Computed values

trigonal SrBi2O6 (P-31m), with the lattice vectors of SrSb2O6 by GGA-PBE -> lowest optical phonon at the zone centre (negative if imaginary) 58.41 cm⁻¹
Si, nanosheet by RPBE -> lowest optical phonon at the zone centre (negative if imaginary) -143.8 cm⁻¹
alpha-GeTe, -3% equibiaxial strain in (0001), other strain components zero by PET-OMAD-S (machine-learned potential) -> lowest optical phonon at the zone centre (negative if imaginary) 82.71 cm⁻¹
cubic BAs, under uniaxial strain of +1.2% in the [111] direction by GFN1-xTB (tight binding) -> lowest optical phonon at the zone centre (negative if imaginary) 686.0 cm⁻¹
double perovskite Ba2MgWO6 (Fm-3m), at 5 gigapascals by GGA-PBEsol -> lowest optical phonon at the zone centre (negative if imaginary) 127.5 cm⁻¹, mean lattice thermal conductivity at 300 K 7.866 W/(m K), mean lattice thermal conductivity at 300 K with a single isotope of each element 7.982 W/(m K)
hexagonal Sc2In (P63/mmc) by r²SCAN -> lowest optical phonon at the zone centre (negative if imaginary) 72.24 cm⁻¹, resistivity from phonons at 300 K (in the basal plane) 96.66 μΩ cm, resistivity from phonons at 300 K (along c) 38.77 μΩ cm, electron-phonon coupling constant λ 0.394, electrons' mean free path at 300 K 2.677 nm
rhombohedral B5P3AsSb (R3m) by GFN1-xTB (tight binding) -> lowest optical phonon at the zone centre (negative if imaginary) 81.32 cm⁻¹
trigonal PdNiSn2 (P-3m1) by PET-OMat-S (machine-learned potential) -> lowest optical phonon at the zone centre (negative if imaginary) 127.4 cm⁻¹
purple gold (AuAl2), +1.6% equibiaxial strain in (110), other strain components zero by PET-OMat-S (machine-learned potential) -> lowest optical phonon at the zone centre (negative if imaginary) 184.5 cm⁻¹
tetragonal HfZrSe4 (P-4m2) by PET-OMAD-S (machine-learned potential) -> lowest optical phonon at the zone centre (negative if imaginary) -49.07 cm⁻¹
cubic C (Fd-3m), (001) biaxial strain, ε = -1% by GGA-PBEsol -> lowest optical phonon at the zone centre (negative if imaginary) 1324 cm⁻¹, mean lattice thermal conductivity at 300 K 2564 W/(m K), lattice thermal conductivity across the c axis at 300 K 2550 W/(m K), lattice thermal conductivity along the c axis at 300 K 2592 W/(m K), mean lattice thermal conductivity at 300 K with a single isotope of each element 3507 W/(m K) [expt.: unstrained C (Fd-3m): thermal conductivity 2400 W/(m K) (single crystal, 295 K); unstrained C (diamond, Fd-3m): thermal conductivity 2000 W/(m K) (293 K), thermal conductivity 2000 W/(m K)]
monoclinic InAsAlN3 (P21) by PET-OMat-S+D3(BJ) (machine-learned potential) -> lowest optical phonon at the zone centre (negative if imaginary) 61.90 cm⁻¹
hcp Mg (P63/mmc), +4.5% biaxial strain in the (10-10) plane by GGA-PBE -> lowest optical phonon at the zone centre (negative if imaginary) 114.0 cm⁻¹
AlB2-type MoB2, at 16 gigapascals by r²SCAN -> lowest optical phonon at the zone centre (negative if imaginary) 318.6 cm⁻¹
AlB2-type YB2 by r²SCAN -> lowest optical phonon at the zone centre (negative if imaginary) 351.3 cm⁻¹, resistivity from phonons at 300 K (in the basal plane) 14.19 μΩ cm, resistivity from phonons at 300 K (along c) 15.67 μΩ cm, electron-phonon coupling constant λ 0.414, electrons' mean free path at 300 K 9.720 nm [expt.: resistivity 39 μΩ cm (AlB2 type, single crystal, in the basal plane), resistivity 39 μΩ cm (300 K)]
AlB2N2P (P3m1) by r²SCAN -> lowest optical phonon at the zone centre (negative if imaginary) 209.6 cm⁻¹
Pt2Si (I4/mmm), +1.5% biaxial strain in the (001) plane by GGA-PBEsol -> lowest optical phonon at the zone centre (negative if imaginary) 143.8 cm⁻¹, resistivity from phonons at 300 K (in the basal plane) 5.336 μΩ cm, resistivity from phonons at 300 K (along c) 4.549 μΩ cm, electron-phonon coupling constant λ 0.307, electrons' mean free path at 300 K 33.13 nm [expt.: Pt2Si (I4/mmm): resistivity 35.2 μΩ cm (film, 295 K, four-point probe)]
cubic NaZnP (F-43m) by r²SCAN -> lowest optical phonon at the zone centre (negative if imaginary) 168.1 cm⁻¹
wurtzite ZnSe (P63mc) by GGA-PBEsol -> lowest optical phonon at the zone centre (negative if imaginary) 51.21 cm⁻¹, mean lattice thermal conductivity at 300 K 17.15 W/(m K), lattice thermal conductivity across the c axis at 300 K 16.84 W/(m K), lattice thermal conductivity along the c axis at 300 K 17.76 W/(m K), mean lattice thermal conductivity at 300 K with a single isotope of each element 17.92 W/(m K) [expt.: ZnSe (F-43m): thermal conductivity 0.19 W/(cm K) (300 K, lattice part); ZnSe (cubic, F-43m): thermal conductivity 18 W/(m K) (single crystal)]
beta-PdCu, +2% strain along [110], no Poisson relaxation by GGA-PBEsol -> lowest optical phonon at the zone centre (negative if imaginary) 204.3 cm⁻¹, electron-phonon coupling constant λ 0.122, electrons' mean free path at 300 K 26.35 nm
TiHfCN (P3m1) by r²SCAN -> lowest optical phonon at the zone centre (negative if imaginary) 194.2 cm⁻¹, resistivity from phonons at 300 K (in the basal plane) 43.86 μΩ cm, resistivity from phonons at 300 K (along c) 23.84 μΩ cm, electron-phonon coupling constant λ 0.630, electrons' mean free path at 300 K 4.440 nm
trigonal GaAlN2 (P3m1), (0001) biaxial strain, ε = +1% by GGA-PBEsol -> lowest optical phonon at the zone centre (negative if imaginary) 184.2 cm⁻¹, mean lattice thermal conductivity at 300 K 156.7 W/(m K), lattice thermal conductivity across the c axis at 300 K 178.4 W/(m K), lattice thermal conductivity along the c axis at 300 K 113.1 W/(m K), mean lattice thermal conductivity at 300 K with a single isotope of each element 166.4 W/(m K)
ZB InP, under uniaxial strain of +2% in the [111] direction by GGA-PBEsol -> lowest optical phonon at the zone centre (negative if imaginary) 288.4 cm⁻¹
L1₂-ordered Pt3Ag by GGA-PBEsol -> lowest optical phonon at the zone centre (negative if imaginary) 124.3 cm⁻¹, electron-phonon coupling constant λ 0.343, electrons' mean free path at 300 K 12.05 nm
tetragonal LiBGeO4 (I-4) by GGA-PBEsol -> lowest optical phonon at the zone centre (negative if imaginary) 230.9 cm⁻¹, mean lattice thermal conductivity at 300 K 19.43 W/(m K), lattice thermal conductivity across the c axis at 300 K 19.64 W/(m K), lattice thermal conductivity along the c axis at 300 K 19.00 W/(m K), mean lattice thermal conductivity at 300 K with a single isotope of each element 20.19 W/(m K)
Fe2CoMn (P4/mmm) by MACE-MPA-0 (machine-learned potential) -> lowest optical phonon at the zone centre (negative if imaginary) 54.52 cm⁻¹
rock-salt HfN, under uniaxial strain of +2% in the [001] direction by GGA-PBEsol -> lowest optical phonon at the zone centre (negative if imaginary) 447.1 cm⁻¹, resistivity from phonons at 300 K (in the basal plane) 11.25 μΩ cm, resistivity from phonons at 300 K (along c) 14.32 μΩ cm, electron-phonon coupling constant λ 0.766, electrons' mean free path at 300 K 5.606 nm [expt.: unstrained HfN (fcc, Fm-3m): resistivity 33 μΩ cm]
hexagonal K3Mo2Cl9 (P63/mmc) by MACE-MPA-0+D3(BJ) (machine-learned potential) -> lowest optical phonon at the zone centre (negative if imaginary) -31.39 cm⁻¹
tetragonal Sr2TiSnO6 (I4/m), under uniaxial strain of +1.6% in the [100] direction by MACE-MPA-0 (machine-learned potential) -> lowest optical phonon at the zone centre (negative if imaginary) -66.10 cm⁻¹
half-Heusler ZrNiSn (F-43m) by PET-MAD-S 1.6 (machine-learned potential) -> lowest optical phonon at the zone centre (negative if imaginary) 195.1 cm⁻¹, mean lattice thermal conductivity at 300 K 14.28 W/(m K), mean lattice thermal conductivity at 300 K with a single isotope of each element 15.19 W/(m K) [expt.: thermal conductivity 8.8 W/(m K) (half-Heusler, 298 K)]
tetragonal HfZrCSi (P4/mmm) by GGA-PBEsol -> lowest optical phonon at the zone centre (negative if imaginary) 69.31 cm⁻¹
hexagonal Nb3MoN4 (P-6m2) by GGA-PBEsol -> lowest optical phonon at the zone centre (negative if imaginary) 115.0 cm⁻¹, resistivity from phonons at 300 K (in the basal plane) 25.80 μΩ cm, resistivity from phonons at 300 K (along c) 107.1 μΩ cm, electron-phonon coupling constant λ 0.419, electrons' mean free path at 300 K 6.043 nm